First-principles data

PBE predicts that FeAl2O4 spinel has an a of 8.210 Å. Experiment gives FeAl2O4 (Fd-3m) a = 8.15 Å (hercynite, spinel, 298 K, X-ray diffraction).

revPBE gives monoclinic AlVTe2O8 (P21/c) (remark: it relaxed far from the starting structure) an a of 9.571 Å, a lattice constant b of 4.952 Å, a unit-cell parameter c of 18.055 Å and an angle β between lattice vectors a and c of 110.84 degrees. When it is measured, a = 7.935 Å (298 K, X-ray diffraction, on the paper's own axes).

r²SCAN predicts that cubic ordered Ba0.5Sr0.5Ta0.5Nb0.5O3 (F-43m) has an a of 8.136 Å, a ρ_calc of 7.335 g cm⁻³ and a nearest-neighbor distance averaged over all atoms of 2.192 Å.

r²SCAN predicts that tetragonal BeCu2Cl4 (I-42m) has an a of 5.375 Å, a unit-cell parameter c of 9.719 Å, a ρ_calc of 3.287 g cm⁻³, a nearest-neighbor distance averaged over all atoms of 2.114 Å and a Cl–neighbour distance averaged over the 3 closest atoms of 2.222 Å.

optB86b-vdW predicts that rhombohedral CuSiO3·H2O (R-3) has an a of 14.643 Å and a unit-cell parameter c of 7.790 Å. Experimentally, it has a = 14.61, c = 7.8 Å (dioptase (phenacite type)).

rev-vdW-DF2 predicts that rhombohedral Te2As2S (R-3m) (under 4 GPa pressure) has an a of 3.859 Å, a unit-cell parameter c of 27.44 Å, a ρ_calc of 6.154 g cm⁻³, a nearest-neighbor distance averaged over all atoms of 2.729 Å, a shortest As–neighbor distance in the first coordination shell of 2.698 Å and a maximum first-shell As–neighbour separation r_max of 2.776 Å.

r²SCAN gives GaAlP2 (P-4m2) (+0.5% biaxial strain in the (001) plane) an a of 3.883 Å, a unit-cell parameter c of 5.433 Å, a ρ_calc of 3.216 g cm⁻³, a nearest-neighbor distance averaged over all atoms of 2.369 Å, a shortest Ga–neighbor distance in the first coordination shell of 2.371 Å and a maximum first-shell Ga–neighbour separation r_max of 2.371 Å.

PBE predicts that tetragonal BiOCl (P4/nmm) has an a of 3.909 Å and a unit-cell parameter c of 8.185 Å. In the lab, it shows a = 3.89, c = 7.36 Å (PbFCl type).

r²SCAN predicts that cubic Rh4Ni3PtGe4 (P-43m) has an a of 5.616 Å, a ρ_calc of 10.06 g cm⁻³, a nearest-neighbor distance averaged over all atoms of 2.417 Å, a shortest Pt–neighbor distance in the first coordination shell of 2.475 Å and a maximum first-shell Pt–neighbour separation r_max of 2.475 Å.

vdW-DF2 gives monoclinic RbPb2Cl5 (P21/c) an a of 9.195 Å, a lattice constant b of 8.283 Å, a unit-cell parameter c of 12.948 Å and an angle β between lattice vectors a and c of 90.25 degrees.

PBEsol gives trigonal RuPt2 (P-3m1) an a of 2.735 Å, a unit-cell parameter c of 6.697 Å, a ρ_calc of 18.80 g cm⁻³ and a nearest-neighbor distance averaged over all atoms of 2.686 Å.

LAK gives berthierite (FeSb2S4) an a of 12.059 Å, a lattice constant b of 3.775 Å and a unit-cell parameter c of 15.014 Å. Experimentally, it has a = 11.401, b = 3.758, c = 14.148 Å (diffraction, on the paper's own axes).

HSE06 predicts that K2Sb2STe2Se (P1) has an a of 6.682 Å, a lattice constant b of 6.857 Å, a unit-cell parameter c of 7.431 Å, a ρ_calc of 3.811 g cm⁻³, a nearest-neighbor distance averaged over all atoms of 2.778 Å and a K–neighbour distance averaged over the 5 closest atoms of 3.430 Å.

r²SCAN predicts that a potassium-for-sodium substitution in tetragonal NaAgIn2Te4 (I-4) (site fraction 1/4) has an a of 6.849 Å, a unit-cell parameter c of 12.57 Å, an average of the 4 shortest interatomic distances from the doping site of 3.246 Å and a volumetric strain based on volume per atom of 1.860 %.

vdW-DF2 predicts that CuCd(SeO3)2 (P21/c) has an a of 7.798 Å, a lattice constant b of 10.841 Å, a unit-cell parameter c of 7.449 Å and an angle β between lattice vectors a and c of 94.11 degrees.

r²SCAN predicts that δ′-NbN (P63/mmc) (+1.6% uniaxial strain along [0001]) has an a of 2.961 Å, a unit-cell parameter c of 5.673 Å, a ρ_calc of 8.246 g cm⁻³, a nearest-neighbor distance averaged over all atoms of 2.221 Å, a shortest N–neighbor distance in the first coordination shell of 2.221 Å and a maximum first-shell N–neighbour separation r_max of 2.221 Å. In the lab, unstrained NbN (NaCl type, Fm-3m) shows a density of 8.4 g/cm³. In the lab, unstrained NbN (δ', P63/mmc) shows a = 2.97, c = 5.55 Å.